Computed values

| Formula | Symmetry | Case | Method | Remark | Result | measured |
|---|---|---|---|---|---|---|
| Cs2HgZn2Br6 | P-1 | - | r2SCAN+rVV10 | - | average QTAIM atomic volume of Cs 39.1 Å^3; average QTAIM atomic volume of Hg 42.5 Å^3; average QTAIM atomic volume of Zn 13.1 Å^3; average QTAIM atomic volume of Br 40.3 Å^3 | - |
| ordered AlSCl0.5Br0.5 | Cm | - | BLYP+D3 | - | lowest Γ-point phonon frequency excluding acoustic modes (imaginary reported as negative) 62.48 cm⁻¹ | - |
| ScSe(100) [Fm-3m] grown on AlP(100) [F-43m] | - | - | r2SCAN+rVV10 | - | shortest interatomic distance across the interface 2.66 angstrom; interface dipole barrier -1.24 eV | - |
| HfPtSSe3 | P3m1 | at 3 GPa | r2SCAN+SOC | doubtful: the gap is so narrow that the bands may be crossed or inverted | theoretical bandgap energy 0.03 eV | - |
| ZrS(001) [P4/nmm] grown on InPO4(011) [Cmcm] | - | - | r2SCAN+rVV10 | - | shortest interatomic distance across the interface 2.13 angstrom; interface dipole barrier -1.91 eV | - |
| Ge3Pd2Sc2 | Cmcm | - | r2SCAN meta-GGA | - | CIE 1976 lightness 76; a* coordinate in CIELAB color space 0.00; CIE 1976 b* coordinate 0.00; C* value in CIELAB color space 0.00 | - |
| Hg4LiMgSc2 | R-3m | - | r2SCAN meta-GGA | - | real part of the relative permittivity at 633 nm -1.4; imaginary dielectric function ε2(633 nm) 12 | - |
| Se3Ti2 | Cc | - | r2SCAN meta-GGA | - | density of electronic states at εF 0.41 per eV per atom | - |
| Na(110) coating on TiO2(110) (rutile structure) | - | - | r2SCAN+rVV10 | - | interfacial separation 1.26 angstrom | - |
| Cu2HgSSnTe3 | Cm | electrons in the conduction band | r2SCAN with spin–orbit coupling | The undoped crystal's own electrons and holes change the coefficient by 10 μV/K or more up to 10¹⁹ per cm³ at 300 K, up to 10¹⁹ at 600 K and up to 10²⁰ at 900 K, and the second set's often at heavier doping and lower temperature too. Those values, of which some even have their sign reversed, hang on the overlap, and on giving electrons and holes the same relaxation time. r2SCAN can close a real gap. HSE06 gives these bands a gap of 0.25 eV | thermopower at 900 K for a doping level of 1e+18 cm⁻³ -24 μV/K; thermopower at 900 K for a doping level of 1e+19 cm⁻³ -32 μV/K; thermopower at 900 K for a doping level of 1e+20 cm⁻³ -85 μV/K; thermopower at 900 K for a doping level of 1e+21 cm⁻³ -50 μV/K | - |
| Be3Te4Zn | P-43m | - | r2SCAN meta-GGA | - | stiffness matrix element C11 92.0 GPa; stiffness matrix element C12 39.2 GPa; stiffness matrix element C44 45.5 GPa | - |
| Mg3MoP4 | Pmn21 | - | DFT (PBEsol) | - | formation energy -0.23 eV atom⁻¹ | - |
| Sc2Pt2GeSi3 | Cm | - | r2SCAN meta-GGA | - | stiffness matrix element C44 91.9 GPa; stiffness matrix element C55 45.2 GPa; stiffness matrix element C66 62.9 GPa; stiffness matrix element C15 8.6 GPa; stiffness matrix element C25 -12.8 GPa; stiffness matrix element C35 -8.4 GPa | - |
| GaKTe2 | I4/mcm | - | r2SCAN meta-GGA | - | effective mass of electrons 0.29 m_0 | - |
| Pd5ZnSb | P4/mmm | - | r2SCAN meta-GGA | - | stiffness matrix element C11 198 GPa; stiffness matrix element C12 111 GPa; stiffness matrix element C13 141 GPa; stiffness matrix element C33 188 GPa; stiffness matrix element C44 78.8 GPa; stiffness matrix element C66 56.6 GPa | - |
| C4Hf5N2Ta | P-3m1 | - | MS1 | - | near-Fermi-level density of states (DOS, window half-width ≈ 0.4 eV) 0.179 states/eV per atom | - |
| zinc silicon nitride | R-3m | - | DFT (PBEsol) | - | lowest Γ-point phonon frequency excluding acoustic modes (imaginary reported as negative) 95.11 cm⁻¹; average electronic part of the relative permittivity 6.752; static refractive index n(0) averaged over directions 2.598; optical anisotropy Δn (ne − no) 0.158 | ZnSiN2 (Pna21): refractive index = 2.18 (film, at 676.4 nm, in the basal plane, TM guided mode, assumed to be n_y) |
| GaF3 | Cmcm | electrons | HSE06 with spin–orbit coupling | - | thermopower at 900 K for a doping level of 1e+18 cm⁻³ -548 μV/K; thermopower at 900 K for a doping level of 1e+19 cm⁻³ -351 μV/K; thermopower at 900 K for a doping level of 1e+20 cm⁻³ -167 μV/K | - |
| CaCu2O4 | I41/a | - | r2SCAN meta-GGA | - | separation between the STH level and the top of the valence band 0.26 eV; hole self-trapping energy 0.03 eV | - |
| CsH3O6P2 | P-1 | - | r2SCAN with spin–orbit coupling | - | valence-band spin splitting 0.00 meV; valence-band spin-splitting strength αv 0.00 eV Å; magnitude of the conduction-band spin splitting 0.00 meV; conduction-band spin-splitting coefficient α 0.00 eV Å | - |
| CaAl2Si2-type BaMg2As2 | P-3m1 | Cr on Mg's site | r2SCAN+rVV10 with HSE06 band edges | - | zero-phonon line for hole capture in charge state -1 1.04 eV; lattice relaxation energy for hole capture by the -1 charge state 0.27 eV; average phonon energy for hole capture in charge state -1 22 meV; lower-bound Huang-Rhys factor for capture of a hole by the defect with charge -1 12.2; classical hole capture barrier (q = -1) 0.57 eV; luminescence band maximum for radiative capture of a hole by the defect with charge -1 0.78 eV | - |
| InP(111)B [F-43m] grown on Al2O3(0001) [R-3c] | - | - | r2SCAN+rVV10 | - | work of separation W_sep 1.20 J/m²; shortest interatomic distance across the interface 2.10 angstrom; interface dipole barrier -0.20 eV | - |
| MgCu2-type Fe2Zr | - | - | HISS | - | total magnetic moment per atom 1.32 Bohr magnetons per atom | net moment = 1.15 μB/atom (at 4.2 K, from the saturation magnetisation, on a single crystal) |
| AlAu2CaSi | I-4m2 | - | r2SCAN meta-GGA | - | (ρλ)_max (worst transport axis) 15.9 ×10⁻¹⁶ Ω m² | - |